Computed values

Within r²SCAN+U, NaPtCrO$_4$ [P2$_1$/m] is found to have a formation energy of -1.6 eV per atom.
Within PBEsol, TaRhW$_2$ [P4/mmm] is found to have a formation energy of 0.0 eV per atom.
Within r2SCAN, SrAg$_2$Cl$_4$ [I422] is found to have a formation energy of -1.5 eV per atom.
Within HSEsol, Ba$_3$SiTeS$_4$ [I4/mcm] is found to have a formation energy of -1.8 eV per atom.
BaCaSn [Pnma] was studied in r2SCAN, where its formation energy equals -0.8 eV per atom.
Within r2SCAN, Ag$_2$Se [R-3] is found to have a formation energy of -0.1 eV per atom. In the lab, Ag2Se (P212121) shows a formation enthalpy of -0.13 eV/atom (298 K).
Within r2SCAN, ZrOsAs [P-62m] is found to have a formation energy of -0.7 eV per atom.
Ba$_2$Pd$_6$Cd$_{11}$ [R-3m] was studied in r2SCAN, where its formation energy equals -0.4 eV per atom.
CuS [R-3m] was studied in r2SCAN, where its formation energy equals -0.3 eV per atom. In experiments on CuS (hexagonal, P63/mmc), the formation enthalpy is -52.3 kJ/mol (298 K).
Within r²SCAN+rVV10, Rb$_3$Tl$_2$Cl$_5$ [P4/mmm] is found to have a formation energy of -1.9 eV per atom.
Within r2SCAN, ordered Cs$_{0.75}$Rb$_{0.25}$H [Pm-3m] is found to have a formation energy of -0.3 eV per atom.
Cs2PtF4 [P4/mmm] was studied in r²SCAN+rVV10, where its formation energy equals -2.3 eV per atom.
Li$_2$PtSn [F-43m] was studied in r2SCAN, where its formation energy equals -0.7 eV per atom.
Within r2SCAN, Ba$_2$GaBi [Amm2] is found to have a formation energy of -0.8 eV per atom.
Within HSE06, Cs$_2$CuP [Cmcm] is found to have a formation energy of -0.3 eV per atom.
Within PBE, rock-salt NbC [Fm-3m] is found to have a formation energy of -0.6 eV per atom. Experiment gives NbC (Fm-3m) a formation enthalpy of -33.2 kcal/mol (298 K).
Within r²SCAN+rVV10, SnCl$_4$ [P-43m] is found to have a formation energy of -1.2 eV per atom.
LiSi [P4/mmm] was studied in r2SCAN, where its formation energy equals -0.1 eV per atom. In the lab, LiSi (I41/a) shows a formation enthalpy of -36.61 kJ/mol (powder, 298 K).
Y$_2$Co$_{15}$Zn$_2$ [R-3m] was studied in r2SCAN, where its formation energy equals -0.1 eV per atom.
Within optB88-vdW, TiPdGe [F-43m] is found to have a formation energy of -0.6 eV per atom.
NaAlSiS$_4$ [I-4] was studied in r2SCAN, where its formation energy equals -1.1 eV per atom.
Within r²SCAN+rVV10, Ti6Si2B [P-62m] is found to have a formation energy of -0.7 eV per atom.
Within r²SCAN+rVV10, AgMgF3 [R-3] is found to have a formation energy of -2.7 eV per atom.
Within r²SCAN+rVV10, Y$_9$C$_4$OI$_8$ [Pmmn] is found to have a formation energy of -1.4 eV per atom.
Within PBE, BiWSe$_3$ [P2$_1$] is found to have a formation energy of -0.4 eV per atom.
Na2VP2 [P-4m2] was studied in r2SCAN, where its formation energy equals -0.4 eV per atom.
RbLi2FeF6 [R-3] was studied in r²SCAN+U, where its formation energy equals -2.9 eV per atom.
Within optB88-vdW, NbSiC$_2$ [P6$_3$mc] (remark: doubtful: it includes the strain energy of another functional's geometry) is found to have a formation energy of 0.1 eV per atom.
Within r²SCAN+rVV10, Ga(NH2)F2 [Cmcm] is found to have a formation energy of -1.6 eV per atom.
Sc4Ir7Si6 [Im-3m] was studied in PBE, where its formation energy equals -1.0 eV per atom.
Within r2SCAN, LiPt$_2$Al [I4/mmm] is found to have a formation energy of -1.0 eV per atom.
KCuFeF6 [P21/c] was studied in r2SCAN, where its formation energy equals -2.5 eV per atom.